| Compound | Space group | System | Functional | Remark | Result | observed |
|---|---|---|---|---|---|---|
| Sb3Te | Pmm2 | - | r2SCAN+rVV10 | - | real dielectric function ε_1(633 nm) -31; imaginary dielectric function ε_2(633 nm) 18 | - |
| tetragonal Ag2CuGeS4 | I-4, #82 | - | r2SCAN meta-GGA | - | reflectivity at 450 nm 20 %; reflectivity at 550 nm 18 %; reflectivity at 633 nm 12 %; reflectivity at 650 nm 11 % | - |
| rhombohedral Sb2TeSe2 | R3m, #160 | Te monovacancy, growth conditions most conducive to defect formation | r2SCAN+rVV10 with HSE06 band edges | further charges may be stable | formation energy (E_F = E_g/2) 1.25 eV | - |
| monoclinic lanthanum monosilicate | - | - | r2SCAN meta-GGA | - | frequency of the highest polar LO mode 987 cm^-1 | - |
| orthorhombic NdCo2In | Pmma, #51 | - | r2SCAN meta-GGA | - | mean Bader charge on neodymium atoms 1.34 e; mean Bader charge on cobalt atoms -0.36 e; mean Bader charge on indium atoms -0.63 e | - |
| BaCu2Ga | P63/mmc | - | r2SCAN meta-GGA | - | elastic stiffness C11 127 GPa; elastic stiffness C12 47.4 GPa; elastic stiffness C13 18.3 GPa; elastic stiffness C33 94.1 GPa; elastic stiffness C44 7.8 GPa | - |
| t-zirconium oxide | - | - | RPA@r2SCAN | - | E_form -3.67 eV per atom | ZrO2 (monoclinic, P21/c): formation enthalpy = -1100.6 kJ/mol (298 K) |
| ScCu2Ga/Ga2AsP (001) interface | - | - | r2SCAN with HSE06 band edges | this method failed its lab check | electron barrier height 0.62 eV; hole barrier height 1.19 eV | - |
| tetragonal SrCa2AsN | P4/mmm, #123 | - | r2SCAN meta-GGA | - | V_zz at the Sr nucleus -19.0 ×10²¹ V/m²; (V_xx − V_yy)/V_zz at the Sr site 0.00; Sr quadrupolar coupling constant C_Q (absolute value) 140 MHz; Sr NQR frequency ν_NQR (highest line) 23.3 MHz; V_zz at the Ca nucleus -11.3 ×10²¹ V/m²; (V_xx − V_yy)/V_zz at the Ca site 0.03 | - |
| Nb2TaMo3W3 | Cm | - | PET-OMat-S (machine-learned potential) | - | E_form -0.08 eV per atom | - |
| LuScTcAu | P4/nmm | - | DFT (PBEsol) | - | net spin moment 0.00 μB/atom | - |
| monoclinic LaAgZn11 | C2/m, #12 | - | r2SCAN meta-GGA | - | E_form -0.20 eV per atom | - |
| orthorhombic AsH | Ama2, #40 | - | vdW-DF2 | - | calculated band gap E_g 0.63 eV | - |
| Li4OsTcO6 | C2 | - | r2SCAN meta-GGA | - | highest spin moment in any atom-centred sphere 1.18 Bohr magnetons | - |
| rhombohedral RhCuAl4 | R-3m, #166 | - | PET-MAD-S 1.6 (machine-learned potential) | - | lowest zone-center optical phonon frequency (negative if imaginary) 111.5 cm^-1 | - |
| tetragonal CoFeAlS4 | P4_122, #91 | - | r2SCAN meta-GGA | - | electron density-of-states effective mass 4.8 m_e; N_C (300 K) 2.7e+20 per cm³; energy distance to the next-lowest conduction band with the same spin orientation 0.00 eV; effective mass of a hole (m*_h) 6.7 m_e; hole density-of-states effective mass 7.4 m_e; effective valence band density of states (300 K) 5e+20 per cm³ | - |
| tetragonal Pd4Se (001) on a rock-salt NaI (100) substrate | - | - | r2SCAN+rVV10 | - | shortest distance across the interface 2.66 Å; interface dipole barrier 1.14 eV | - |
| zinc-blende cadmium(II) selenide | - | Se antisite on the Cd site | DD-RSH-CAM | - | (+2/+1) charge transition level above the VBM 0.44 eV; (+2/+1) charge transition level below the CBM 1.58 eV; (+1/0) charge transition level above the VBM 0.83 eV; (+1/0) charge transition level below the CBM 1.19 eV; (0/-1) charge transition level above the VBM 1.89 eV; (0/-1) charge transition level below the CBM 0.12 eV | - |
| orthorhombic Cu3NbTe2Se2 | Cmm2, #35 | - | Boltzmann equation in r2SCAN+rVV10 | - | proportion of κ_L due to wave-like phonon tunnelling at 300 K (Boltzmann equation, r2SCAN) 0.84 %; κ_ph anisotropy ratio (max/min, 300 K, r2SCAN-BTE) 1.06; smallest eigenvalue of the κ_L tensor at 300 K (r2SCAN-BTE) 5.19 W/m-K; mean relative phonon linewidth at 300 K (dispersion-corrected r2SCAN) 1.2 %; mean phonon thermal conductivity κ_ph at 300 K calculated using r2SCAN with van der Waals corrections 5.37 W/m-K | - |
| monoclinic iron thiophosphate (FePS3) | C2/m, #12 | r2SCAN+rVV10 optimized structure | HSE06 hybrid DFT | - | calculated band gap E_g 2.68 eV | - |
| rock-salt strontia | - | +1.6% biaxial strain in (001), no Poisson relaxation | DFT-LDA | - | static k value 21.0 | unstrained SrO (Fm-3m): static permittivity = 13.3 (273 K, dielectric measurement at 2 MHz) |
| tetragonal AgSn2 | I4/mcm, #140 | - | PET-OMAD-S (machine-learned potential) | without LO-TO splitting | highest Γ-point phonon frequency 164 cm^-1 | - |
| monoclinic PdAuF5 | C2/c, #15 | - | r2SCAN meta-GGA | - | mean Bader charge on palladium atoms 1.64 e; mean Bader charge on gold atoms 1.22 e; mean Bader charge on fluorine atoms -0.57 e | - |
| trigonal SrCa2N2(11-20) | P-3m1, #164 | 5.9 Å slab | mBEEF | doubtful: it includes the strain energy of another functional's geometry | surface energy 1.15 J/m2 | - |
| orthorhombic MoWNb2S4Se4 | Pmm2, #25 | - | HSE06+D3(BJ) | - | volume 18.5 A^3/atom | - |
| tetragonal NbPd6Au | P4/mmm, #123 | - | r2SCAN meta-GGA | - | elastic stiffness C11 248 GPa; elastic stiffness C12 168 GPa; elastic stiffness C13 155 GPa; elastic stiffness C33 248 GPa; elastic stiffness C44 87.7 GPa; elastic stiffness C66 104 GPa | - |
| La2Co3Si | R-3m | - | r2SCAN meta-GGA | - | net spin moment 0.05 μB/atom | - |
| Ta4OTe9I4 | C2/c | - | r2SCAN+rVV10 | - | n(Ta 5d) per atom summed over filled states 3.7; occupied Ta 5d band center relative to the valence band maximum -2.89 eV; n(O 2p) per atom summed over filled states 4.7; occupied O 2p band center relative to the valence band maximum -8.12 eV; n(Te 5s) per atom summed over filled states 1.9; occupied Te 5s band center relative to the valence band maximum -11.47 eV | - |
| trigonal Li2Ti4O9 | P-3c1, #165 | - | HSE06 hybrid DFT | - | volume 10.0 A^3/atom | - |
| monoclinic La2Mg3Ag2 | C2/m, #12 | - | r2SCAN meta-GGA | - | bulk modulus B_0 48 GPa | - |
| tetragonal Sr2Ag3InAl4 | P-4m2, #115 | - | r2SCAN meta-GGA | - | shortest Ag–Al distance 2.60 Å; shortest In–Al distance 2.76 Å; shortest Sr–Al distance 3.41 Å | - |
| NiAs-type chromium monoselenide | - | - | r2SCAN meta-GGA | - | shear modulus 22.4 GPa; modulus of elasticity 61.9 GPa; Poisson ratio 0.38; theoretical density 5.65 g/cm^3; bulk modulus B 84.7 GPa; universal elastic anisotropy index 0.79 | density = 6.1 g/cm³ (hexagonal, 298 K) |